Q: What does PET-MAD, on structures that it relaxed and DFT didn't give for TiTaSb (001) (I4/mmm) (remark: on (001), C next to Sb, Ta and Ti, O to Ti)?
A: The MLIP activation barrier Ea for CO dissociation from the gas phase at MLIP-optimized geometries is 1.90 eV, the dissociation barrier of adsorbed CO (MLIP, on MLIP-relaxed structures) is 3.19 eV, the CO dissociation TS energy from a machine-learning potential on structures it optimized is 1.90 eV and the dissociative adsorption energy of CO with fragments on neighboring sites, relaxed and evaluated with a machine-learned potential is 0.38 eV.

Q: What does r2SCAN+rVV10 give for NBrCl (P-1)?
A: The energy above hull (E_hull) is 14 meV/atom, the E_coh is 2.62 eV/atom and the D_calc is 2.72 g/cm³.

Task: estimate the r2SCAN+rVV10 result for YRuO4(O2)Cl (P2/m).
Answer: D_calc 3.48 g/cm³, energy relative to the most stable decomposition products 214 meV/atom, E_coh 4.66 eV/atom and density of states at the Fermi level 0.26 per eV per atom

Task: estimate the r2SCAN+U result for CuMnO₂ (C2/m).
Answer: highest magnetic moment on any atom 3.36 μ_B, magnetisation μ0M 0.00 T and FM stabilisation energy against the most favourable competing order -31 meV per magnetic atom
In the lab, it shows an ordered moment of 3.03 μB (for Mn, 4 K, neutron powder diffraction).

Q: What does r2SCAN+D3(BJ)-ATM give for Cs4AuAgAs2 (C2/m)?
A: The softest optical mode frequency at q = 0 (negative if unstable) is 37.90 cm⁻¹.

Q: What does r2SCAN shifted to the HSE06 gap give for K₃TlBe₂F₈ (P-3m1)?
A: The photon energy at which the direct absorption coefficient reaches 1 μm⁻¹ is 5.81 eV, the calculated E_onset − Eg is 0.02 eV, the photon energy at which the direct absorption coefficient reaches 10 μm⁻¹ is 5.84 eV, the direct absorption coefficient at 589 nm is 0.00 per μm and the theoretical maximum power conversion efficiency of a 0.5 μm thick solar cell from direct absorption is 0.0 %.

Q: What does r²SCAN give for TiNbPt₂ (Cmmm)?
A: The d ln μ/d ln V of the magnetic moment μ is 2.56 and the K is 225 GPa.

Task: estimate the r²SCAN result for Sc₄ZnC₂S (P-6m2).
Answer: Sc–C nearest-neighbor distance 2.30 Å, Sc–S nearest-neighbor distance 2.64 Å and Sc–Zn nearest-neighbor distance 3.02 Å